| compound | space group | case | functional | result | lab value |
|---|---|---|---|---|---|
| NiGaSn | F-43m | - | DFT (r2SCAN) | softest optical mode frequency at q = 0 (negative if unstable) 148.4 1/cm; mean coefficient of linear thermal expansion at room temperature 14.13 ppm/°C; heat-capacity-weighted average of the mode Grüneisen parameters at room temperature 1.948; constant-pressure heat capacity (Cp) at room temperature 73.86 J/(mol K); entropy at 298.15 K 106.95 J/(mol K) | - |
| monoclinic Ga2S3 | Cc | - | DFT-PBEsol | softest optical mode frequency at q = 0 (negative if unstable) 67.99 1/cm; mean coefficient of linear thermal expansion at room temperature 9.521 ppm/°C; heat-capacity-weighted average of the mode Grüneisen parameters at room temperature 0.567; constant-pressure heat capacity (Cp) at room temperature 111.70 J/(mol K); entropy at 298.15 K 143.85 J/(mol K) | heat capacity 112.6 J/(mol K) (monoclinic ordered metal-deficient zinc blende, powder, 298 K, Tian-Calvet and relaxation calorimetry), standard entropy 139.8 J/(mol K) (298 K) |
| AgAl3As2Se2 | P-4m2 | - | PET-OMAD-S (machine-learned potential) | softest optical mode frequency at q = 0 (negative if unstable) 45.59 1/cm; mean coefficient of linear thermal expansion at room temperature 4.986 ppm/°C; heat-capacity-weighted average of the mode Grüneisen parameters at room temperature 0.592; constant-pressure heat capacity (Cp) at room temperature 181.92 J/(mol K); entropy at 298.15 K 262.72 J/(mol K) | - |
| MgIn2Se4 | P-42m | - | PET-OMAD-S (machine-learned potential) | softest optical mode frequency at q = 0 (negative if unstable) 55.34 1/cm; mean coefficient of linear thermal expansion at room temperature 9.584 ppm/°C; heat-capacity-weighted average of the mode Grüneisen parameters at room temperature 0.642; constant-pressure heat capacity (Cp) at room temperature 166.74 J/(mol K); entropy at 298.15 K 276.08 J/(mol K) | - |
| Ag3NbSe2Te2 | Cmm2 | - | DFT (r2SCAN) | softest optical mode frequency at q = 0 (negative if unstable) 36.94 1/cm; mean coefficient of linear thermal expansion at room temperature 14.73 ppm/°C; heat-capacity-weighted average of the mode Grüneisen parameters at room temperature 0.775; constant-pressure heat capacity (Cp) at room temperature 193.84 J/(mol K); entropy at 298.15 K 343.44 J/(mol K) | - |
| RhAsSe | P2_13 | - | PET-OMAD-S (machine-learned potential) | softest optical mode frequency at q = 0 (negative if unstable) 110.3 1/cm; mean coefficient of linear thermal expansion at room temperature 8.234 ppm/°C; heat-capacity-weighted average of the mode Grüneisen parameters at room temperature 1.512; constant-pressure heat capacity (Cp) at room temperature 70.02 J/(mol K); entropy at 298.15 K 86.70 J/(mol K) | - |
| InAl5Sb6 | C222 | - | PET-OMAD-S (machine-learned potential) | softest optical mode frequency at q = 0 (negative if unstable) 50.86 1/cm; mean coefficient of linear thermal expansion at room temperature 5.132 ppm/°C; heat-capacity-weighted average of the mode Grüneisen parameters at room temperature 0.601; constant-pressure heat capacity (Cp) at room temperature 277.1 J/(mol K); entropy at 298.15 K 416.9 J/(mol K) | - |
| MgCd3Se2Te2 | Cmm2 | - | DFT (r2SCAN) | softest optical mode frequency at q = 0 (negative if unstable) 37.42 1/cm; mean coefficient of linear thermal expansion at room temperature 4.970 ppm/°C; heat-capacity-weighted average of the mode Grüneisen parameters at room temperature 0.529; constant-pressure heat capacity (Cp) at room temperature 192.32 J/(mol K); entropy at 298.15 K 344.08 J/(mol K) | - |
| Hf2S | P6_3/mmc | - | DFT (r2SCAN) | softest optical mode frequency at q = 0 (negative if unstable) 79.10 1/cm; mean coefficient of linear thermal expansion at room temperature 6.589 ppm/°C; linear thermal expansion coefficient perpendicular to the c axis at room temperature 5.481 ppm/°C; linear expansion coefficient α_∥c at room temperature 8.806 ppm/°C; heat-capacity-weighted average of the mode Grüneisen parameters at room temperature 1.388; constant-pressure heat capacity (Cp) at room temperature 70.83 J/(mol K) | - |
| Sr2CuO2Br | R-3m | - | PET-OMAD-S (machine-learned potential) | softest optical mode frequency at q = 0 (negative if unstable) 56.35 1/cm; mean coefficient of linear thermal expansion at room temperature 13.55 ppm/°C; heat-capacity-weighted average of the mode Grüneisen parameters at room temperature 1.258; constant-pressure heat capacity (Cp) at room temperature 134.40 J/(mol K); entropy at 298.15 K 194.58 J/(mol K) | - |
| Al4PAs2Sb | P-4m2 | - | DFT-PBEsol | softest optical mode frequency at q = 0 (negative if unstable) 61.97 1/cm; mean coefficient of linear thermal expansion at room temperature 3.790 ppm/°C; heat-capacity-weighted average of the mode Grüneisen parameters at room temperature 0.515; constant-pressure heat capacity (Cp) at room temperature 176.16 J/(mol K); entropy at 298.15 K 220.88 J/(mol K) | - |
| BaZrN2 | P4/nmm | - | DFT-PBEsol | softest optical mode frequency at q = 0 (negative if unstable) 73.72 1/cm; mean coefficient of linear thermal expansion at room temperature 7.533 ppm/°C; heat-capacity-weighted average of the mode Grüneisen parameters at room temperature 1.269; constant-pressure heat capacity (Cp) at room temperature 82.88 J/(mol K); entropy at 298.15 K 103.20 J/(mol K) | - |
| MgSe | R3m | - | DFT (r2SCAN) | softest optical mode frequency at q = 0 (negative if unstable) 53.06 1/cm; mean coefficient of linear thermal expansion at room temperature 6.058 ppm/°C; heat-capacity-weighted average of the mode Grüneisen parameters at room temperature 0.629; constant-pressure heat capacity (Cp) at room temperature 46.00 J/(mol K); entropy at 298.15 K 63.46 J/(mol K) | MgSe (phase not stated): standard entropy 62.8 J/(mol K) (298 K); MgSe (rock salt, Fm-3m): heat capacity 47.98 J/(mol K) (298 K) |
| Ga2Al3As5 | C2 | - | DFT-PBEsol | softest optical mode frequency at q = 0 (negative if unstable) 90.72 1/cm; mean coefficient of linear thermal expansion at room temperature 4.575 ppm/°C; heat-capacity-weighted average of the mode Grüneisen parameters at room temperature 0.597; constant-pressure heat capacity (Cp) at room temperature 226.0 J/(mol K); entropy at 298.15 K 298.0 J/(mol K) | - |
| fluorite-type BaBr2 | - | - | DFT-PBEsol | softest optical mode frequency at q = 0 (negative if unstable) 97.63 1/cm; mean coefficient of linear thermal expansion at room temperature 23.54 ppm/°C; heat-capacity-weighted average of the mode Grüneisen parameters at room temperature 1.799; constant-pressure heat capacity (Cp) at room temperature 76.53 J/(mol K); entropy at 298.15 K 147.24 J/(mol K) | BaBr2 (Pnma): heat capacity 77 J/(mol K) (298 K), standard entropy 149 J/(mol K) (298 K) |
| GaNbO4 | P2/c | - | DFT (r2SCAN) | softest optical mode frequency at q = 0 (negative if unstable) 134.8 1/cm; mean coefficient of linear thermal expansion at room temperature 5.088 ppm/°C; heat-capacity-weighted average of the mode Grüneisen parameters at room temperature 1.127; constant-pressure heat capacity (Cp) at room temperature 111.18 J/(mol K); entropy at 298.15 K 99.12 J/(mol K) | - |
| In2Ga2P3As | Cmm2 | - | PET-OMAD-S (machine-learned potential) | softest optical mode frequency at q = 0 (negative if unstable) 57.81 1/cm; mean coefficient of linear thermal expansion at room temperature 4.467 ppm/°C; heat-capacity-weighted average of the mode Grüneisen parameters at room temperature 0.559; constant-pressure heat capacity (Cp) at room temperature 182.00 J/(mol K); entropy at 298.15 K 255.84 J/(mol K) | - |
| TeO3 | R-3c | at 4 GPa | DFT (r2SCAN) | softest optical mode frequency at q = 0 (negative if unstable) 231.4 1/cm; mean coefficient of linear thermal expansion at room temperature 6.032 ppm/°C; linear thermal expansion coefficient perpendicular to the c axis at room temperature 6.846 ppm/°C; linear expansion coefficient α_∥c at room temperature 4.405 ppm/°C; heat-capacity-weighted average of the mode Grüneisen parameters at room temperature 0.877; constant-pressure heat capacity (Cp) at room temperature 69.56 J/(mol K) | - |
| Sc2InAlN4 | R-3m | - | PET-OMAD-S (machine-learned potential) | softest optical mode frequency at q = 0 (negative if unstable) 117.5 1/cm; mean coefficient of linear thermal expansion at room temperature 9.341 ppm/°C; linear thermal expansion coefficient perpendicular to the c axis at room temperature 10.47 ppm/°C; linear expansion coefficient α_∥c at room temperature 7.074 ppm/°C; heat-capacity-weighted average of the mode Grüneisen parameters at room temperature 1.947; constant-pressure heat capacity (Cp) at room temperature 156.08 J/(mol K) | - |
| HfZrCN | P4/mmm | - | PET-OMAD-S (machine-learned potential) | softest optical mode frequency at q = 0 (negative if unstable) 179.8 1/cm; mean coefficient of linear thermal expansion at room temperature 6.247 ppm/°C; linear thermal expansion coefficient perpendicular to the c axis at room temperature 6.671 ppm/°C; linear expansion coefficient α_∥c at room temperature 5.398 ppm/°C; heat-capacity-weighted average of the mode Grüneisen parameters at room temperature 1.679; constant-pressure heat capacity (Cp) at room temperature 77.20 J/(mol K) | - |
| ScIrSn | F-43m | - | PET-OMAD-S (machine-learned potential) | softest optical mode frequency at q = 0 (negative if unstable) 139.6 1/cm; mean coefficient of linear thermal expansion at room temperature 8.383 ppm/°C; heat-capacity-weighted average of the mode Grüneisen parameters at room temperature 1.594; constant-pressure heat capacity (Cp) at room temperature 72.75 J/(mol K); entropy at 298.15 K 115.11 J/(mol K) | - |
| MgPbSn2Te4 | P2/m | - | DFT-PBEsol | softest optical mode frequency at q = 0 (negative if unstable) 30.65 1/cm; mean coefficient of linear thermal expansion at room temperature 19.91 ppm/°C; heat-capacity-weighted average of the mode Grüneisen parameters at room temperature 2.111; constant-pressure heat capacity (Cp) at room temperature 203.60 J/(mol K); entropy at 298.15 K 392.80 J/(mol K) | - |
| Ni2GaAl | Fm-3m | - | DFT (r2SCAN) | softest optical mode frequency at q = 0 (negative if unstable) 165.8 1/cm; mean coefficient of linear thermal expansion at room temperature 12.95 ppm/°C; heat-capacity-weighted average of the mode Grüneisen parameters at room temperature 2.111; constant-pressure heat capacity (Cp) at room temperature 94.96 J/(mol K); entropy at 298.15 K 117.24 J/(mol K) | - |
| V3Mo | Fm-3m | - | PET-OMAD-S (machine-learned potential) | softest optical mode frequency at q = 0 (negative if unstable) 196.7 1/cm; mean coefficient of linear thermal expansion at room temperature 8.164 ppm/°C; heat-capacity-weighted average of the mode Grüneisen parameters at room temperature 1.603; constant-pressure heat capacity (Cp) at room temperature 93.48 J/(mol K); entropy at 298.15 K 115.28 J/(mol K) | - |